Compound, Space group, Theory, Average volume per atom [Å3/atom], lab value
monoclinic Hg3Bi2S2Cl8, "C2/m, monoclinic", r2SCAN+D4, 26.8, "volume 26.40 Å³/atom (293 K, diffraction)"